formula	space group	system	functional	computed bandgap energy [eV]	measured
double perovskite Ba₂YSbO₆	-	-	DD-r2SCANH with spin-orbit coupling	7.12	-
CsLiHgCl₄	P2	-	HSEsol	4.41	-
K2InBr3	I4/mmm	-	vdW-DF-cx	1.96	-
Ta₃W₆As	P4/nmm	-	r2SCAN	0.00	-
Sr₃BiO₃I₃	R-3	-	HSE06	5.13	-
BaSn₃O₄	Cm	-	LDA	0.78	-
scandium monosulfide (ScS)	Fm-3m	on the lattice of ScSe	PBE	0.00	unstrained ScS (Fm-3m): band gap = 0 eV (a metal, no gap)
Mg₄ZnTe₅	I-4	-	HSE06	3.10	-
CaSn₂F₆	Cmc2₁	-	r2SCAN+rVV10	3.70	-
Bi₃Se₄Br	P2₁/m	-	HSE06	1.49	-
tetragonal rutile tin dioxide	-	-1% uniaxial strain along [001]	HSE06@PBE	2.79	SnO2 (P42/mnm): band gap = 3.7 eV (n-type)
Ge(TeO3)2	P21/c	-	r2SCAN+rVV10	4.35	-
B-Nb2O5	C2/c	-	WC	2.53	Nb2O5 (phase not stated): band gap = 3.4 eV (n-type)
LiZn₄P₃	R-3m	-	HSE06	1.14	-
Ca₂LaH₂F₅	Imm2	-	HSE06	4.27	-
Tl₅InS₃	P3	-	HSE06	0.09	-